Formula, Space group, System, Method, Remark, Result, expt.
CaMnPd6, P4/mmm, -, r²SCAN, -, formation energy per atom -0.43 eV atom⁻¹, -
Mg3TeO6, R3, temperature: 300 K, r²SCAN, -, lattice thermal conductivity (κ_l) along [100] 11 W/m-K; κ_L along b 11 W/m-K; lattice thermal conductivity along [001] 11 W/m-K, -
rhombohedral BiI3, R-3, -, r²SCANh, -, formation energy per atom -0.54 eV atom⁻¹, formation enthalpy -0.39 eV per atom (at 298 K)
K3MgIn3Cl8, R-3m, -, r²SCAN+rVV10, -, ΔE_hull 86 meV atom⁻¹; crystal binding energy relative to isolated atoms 3.25 eV atom⁻¹; mass per unit volume 2.69 g cm⁻³, -
Ba3Si2P4, C2/c, -, r²SCAN+rVV10, -, pressure coefficient of the band gap dE_g/dP -39.4 meV/GPa; calculated band gap volume deformation potential 1.85 eV; calculated dE_g^dir/d ln V 1.65 eV; modulus of hydrostatic compression 47.1 GPa, -
CrFePt2, I-4m2, -, PBEsol+DMFT, -, max. long-lived d moment (PM state) 3.453 Bohr magnetons; maximum instantaneous local moment of a d shell 3.724 Bohr magnetons, -
Ca3Fe2O7, Cmc2_1, -, r²SCAN+U, -, total magnetic moment per atom 0.67 μ_B/atom, -
Ti4CoGa3, Pmm2, -, r²SCAN, -, per-atom electron population of the occupied Ti(3d) states 2.9; centre of gravity of the occupied Ti 3d states with respect to the Fermi energy -1.58 eV; per-atom electron population of the occupied Co(3d) states 7.8; centre of gravity of the occupied Co 3d states with respect to the Fermi energy -2.34 eV; per-atom electron population of the occupied Ga(4s) states 1.1; centre of gravity of the occupied Ga 4s states with respect to the Fermi energy -6.94 eV, -
TlSbO2, C2/c, -, r²SCAN+rVV10, -, cell volume per atom 19.9 Å³/atom, -
ZrNF, P21/c, -, Boltzmann equation in r²SCAN, -, "off-diagonal share of the lattice thermal conductivity at 300 K from r2SCAN Boltzmann transport 6.90 %; ratio of κ_L in the most conductive direction to that in the least conductive at 300 K (Boltzmann transport, r²SCAN) 2.01; lowest principal lattice thermal conductivity at 300 K from the phonon Boltzmann equation with r2SCAN force constants 4.59 W/m-K; mean phonon Γ/ω at 300 K (r2SCAN BTE) 2.22 %; κ_l,avg (300 K, phonon BTE, r2SCAN) 7.09 W/m-K", -
SrHfNi10, Pmmm, -, r²SCAN+SOC, -, magnetic anisotropy ΔE 0.037 meV per magnetic atom; μ₀H_a 3.4 T; dimensionless magnetic hardness (κ) 2.47; BH_max limit 15 kJ/m³; spin magnetisation 0.28 T, -
ZrRhIn, Pnma, -, r²SCAN, -, free-carrier plasma frequency 3.00 eV; rms band velocity at the Fermi level 3.70 ×10⁵ m/s; resistivity–mean free path product (ρλ) 21.5 ×10⁻¹⁶ Ω m²; minimum plasma frequency 2.56 eV; ħω_p (max) 3.21 eV; resistivity–mean free path product along the best axis 18.9 ×10⁻¹⁶ Ω m², -
AgAu7Zn2, I4/mmm, -, r²SCAN, -, density of states at the Fermi level 0.26 per eV per atom, -
TlSrI3, Cmcm, -, r²SCAN shifted to the HSE06 gap+SOC, -, refractive index in the long-wavelength limit 2.10; electronic contribution to the dielectric constant 4.41; real part of the complex refractive index at 589 nm 2.20; double refraction at long wavelengths 0.060; birefringence at 589 nm 0.073; ν_d 15, -
InGa2BSb3P, Cm, +1% biaxial strain parallel to (010), PET-OMat-S (machine-learned potential), -, softest optical mode frequency at q = 0 (negative if unstable) 30.42 1/cm, -
Ti5CuSb3, P6_3/mcm, -, r²SCAN, -, average on-site IFC (Ti) 139 N/m; average on-site IFC (Cu) 79 N/m; average on-site IFC (Sb) 171 N/m, -
double perovskite La2MgGeO6, -, -, r²SCAN shifted to the HSE06 gap, -, photon energy at which the direct absorption coefficient reaches 1 μm⁻¹ 6.26 eV; calculated onset energy in excess of the band gap E_g 0.26 eV; photon energy at which the direct absorption coefficient reaches 10 μm⁻¹ 6.37 eV; direct absorption coefficient at 589 nm 0.00 per μm; photovoltaic efficiency limit of a 0.5 μm film from direct optical transitions 0.0 %, -
K2Ce2MnSe6, C2/m, -, r²SCAN+rVV10, -, ΔE_hull 82 meV atom⁻¹; crystal binding energy relative to isolated atoms 4.33 eV atom⁻¹; mass per unit volume 4.40 g cm⁻³, -
Y2GaSi2, P4/mbm, -, r²SCAN, -, "abs. cross section per particle volume (small sphere in water, 400–700 nm) 12 μm²/μm³; abs. cross section per particle volume (small sphere in water, 700–1350 nm) 5.2 μm²/μm³", -
Sc5AlSb2, I4/mcm, -, r²SCAN, -, mean-field transition temperature T_MF 618 K; Weiss temperature 587 K; energy span of the magnon dispersion 918 meV, -
Sc3FeRu4, P4/mmm, -, r²SCAN, -, closest Fe–Ru contact distance 2.62 Å; closest Sc–Ru contact distance 2.73 Å, -
SmCo4B4, P42/n, -, r²SCAN, "One compound that might be among its lowest competing phases, Sm11Co40B40 (from the Materials Project, space group P-42_1c, with 182 atoms in its primitive cell), went uncalculated, so the energy above the hull may be too low", ΔE_hull 0.0 meV atom⁻¹, -
WB2, R-3m, -, HSE, -, calculated band-gap energy 0.00 eV, "WB2 (P63/mmc): band gap 0 eV (metallic, no gap)"
FeOCl-type ZrNI, -, p-type transport, HSE06+SOC, -, (S²σ/τ)_max at T = 300 K 17 ×10¹⁰ W/(m K² s); (S²σ/τ)_max at T = 600 K 50 ×10¹⁰ W/(m K² s); (S²σ/τ)_max at T = 900 K 82 ×10¹⁰ W/(m K² s), -
tetragonal ZnCN2(110)/cubic SrTiO3(110) stack, -, -, r²SCAN+rVV10, -, ideal work of separation (W_sep) 0.891 J/m^2; d_min (film–substrate) 1.97 Å; interface dipole potential 1.38 eV, -
PtSi3As2, P1, "N on As's site, site 1a at 0.94 0.56 0.59, in the growth that favours it most", r²SCAN with HSE06 band edges, -, formation energy at the VBM for charge state 0 1.80 eV, -
YCu2ScTe4, I-4, neutral Cu vacancy, r²SCAN+rVV10, -, ΔM_tot per vacancy 0.00 Bohr magnetons, -
ScAgZn11, C2/m, -, r²SCAN, -, formation energy per atom -0.14 eV atom⁻¹, -
modified-fluorite RuO2, -, -, HSE, -, calculated minimum direct band gap 1.42 eV, -
ordered Mg0.5Hg0.5Se0.25Te0.75, P-4m2, -, LDA, -, average electron effective mass 0.06 mₑ, -
CoGa2Se4, I-42m, +0.75% biaxial strain parallel to (001), HSE, -, out-of-plane strain ε_⊥ for the (001) orientation -0.706 %, -
monoclinic ZrO2, -, -, GGA-PBEsol, -, calculated minimum direct band gap 3.641 eV, "smallest direct gap 5.3 eV (monoclinic, electron energy loss spectroscopy)"